DFT results

DFT-r2SCAN gives monoclinic calcium aluminum silicon nitride (space group P2₁) a hole effective mass (harmonic mean over directions) of 1.713 m₀.
rev-vdW-DF2 gives hexagonal tungsten(IV) selenide (space group P6̄m2) (at a pressure of 8 GPa) a hole effective mass (harmonic mean over directions) of 1.150 m₀. As measured, WSe2 (monolayer, P63/mmc) has a hole mass of 0.45 m_e (monolayer, temperature dependence of Shubnikov-de Haas oscillation amplitude).
r2SCAN+D3(BJ) gives trigonal ordered Hf₀.₈Zr₀.₂SSe (space group P3m1) a hole effective mass (harmonic mean over directions) of 0.285 m₀.
mBEEF gives trigonal HfSn₂SSe₅ (space group P3m1) a hole effective mass (harmonic mean over directions) of 0.318 m₀.